DFT results

At the r2SCAN with spin–orbit coupling level, free carriers (electrons) in ordered Ga0.875Al0.125P (space group F-43m) shows a thermoelectric power (TEP) at 900 K with doping of 1e+18 per cubic centimetre of -681 uV/K, a thermoelectric power (TEP) at 900 K with doping of 1e+19 per cubic centimetre of -483 uV/K, a thermoelectric power (TEP) at 900 K with doping of 1e+20 per cubic centimetre of -290 uV/K and a thermoelectric power (TEP) at 900 K with doping of 1e+21 per cubic centimetre of -137 uV/K.
According to hybrid DFT (HSE06), NbTi2Si2 (space group P4/mbm) (uniaxial [110] strain of +1.5%) has a DOS near EF (about ±0.2 eV) of 0.338 states/eV per atom, an E_strained − E_unstrained of 3.083 meV per atom and an axial stress under uniaxial loading (tensile positive) of 4.353 GPa.
At the r2SCAN+rVV10 with HSE06 band edges level, F vacancy in Ge3F8 (space group P21/c) (site 4e at 0.33 0.19 0.04, in the growth that favours it most) shows a ΔEf(q = +1) with the Fermi energy at the VBM of -1.78 eV, a ΔEf(q = 0) with the Fermi energy at the VBM of 1.49 eV and a ΔEf(q = -1) with the Fermi energy at the VBM of 3.79 eV.
According to r2SCAN with spin–orbit coupling, hole transport in BiAg2O3 (space group Pnn2) (remark: The undoped crystal's own electrons and holes change the coefficient by 10 μV/K or more up to 10¹⁹ per cm³ at 900 K, and the second set's often at heavier doping and lower temperature too. Those values hang on the gap, and on giving electrons and holes the same relaxation time. r2SCAN usually makes a gap too narrow. HSE06 gives these bands a gap of 1.50 eV) has a thermoelectric power (TEP) at 300 K with doping of 1e+18 per cubic centimetre of 525 uV/K, a thermoelectric power (TEP) at 300 K with doping of 1e+19 per cubic centimetre of 329 uV/K, a thermoelectric power (TEP) at 300 K with doping of 1e+20 per cubic centimetre of 150 uV/K and a thermoelectric power (TEP) at 300 K with doping of 1e+21 per cubic centimetre of 62 uV/K.
At the DFT (r2SCAN) level, Sr2Zn4In3Al (space group P-4m2) shows a plasma energy of 5.55 eV, a square root of the mean-square Fermi velocity of 8.83 ×10⁵ m/s, a ρ0 × λ of 14.6 ×10⁻¹⁶ Ω m², a smallest principal plasma frequency of 5.04 eV, a maximum plasma frequency of 5.78 eV and a ρλ product along the best axis of 13.2 ×10⁻¹⁶ Ω m².
According to DFT (r2SCAN), ordered SrSn0.5Ge1.5 (space group Pnma) has a plasma energy of 1.98 eV, a square root of the mean-square Fermi velocity of 3.83 ×10⁵ m/s, a ρ0 × λ of 53.8 ×10⁻¹⁶ Ω m², a smallest principal plasma frequency of 0.88 eV, a maximum plasma frequency of 2.90 eV and a ρλ product along the best axis of 27.4 ×10⁻¹⁶ Ω m².
According to PET-OMAD-S (machine-learned potential), CaGa2Si2 (space group P63/mmc) has a bulk modulus B of 58 GPa.
According to rigid-ion Morse (force field), BaSr2Sc4O9 (space group R-3m) (remark: doubtful: the cell and its end members may not have kept one structure) has an energy of mixing ΔE_mix (reference states: Ba3Sc4O9 and Sr3Sc4O9, both in space group R-3m) of -14.65 meV per atom.
According to r2SCAN+rVV10, CsTlSiTe2S (space group C2/m) has a hole effective mass along the b axis of 0.41 m0, a hole mass 7° off the a-axis of 6.0 m0 and an effective mass of holes at 7° to the ab-plane normal of 11 m0.
At the DFT (r2SCAN) level, Bi2LaO4I (space group P4/mmm) shows a mean atomic volume of 20 Å^3/atom. As measured, it has a volume of 19.32 Å³/atom (diffraction).
According to r2SCAN+rVV10, the (11-2) surface of Y6Ge2Te3S (space group C2/m) (top layer 3 Y, then Ge2Te3S) has an Y surface-atom displacement along the outward normal, referenced to the slab center of -0.21 Å.
At the SevenNet-0 (machine-learned potential) level, Sc4SeO2 (space group R-3m) (remark: doubtful: it relaxed to a cell whose proportions differ from the given one's by over 8%) shows a bulk modulus B of 183 GPa.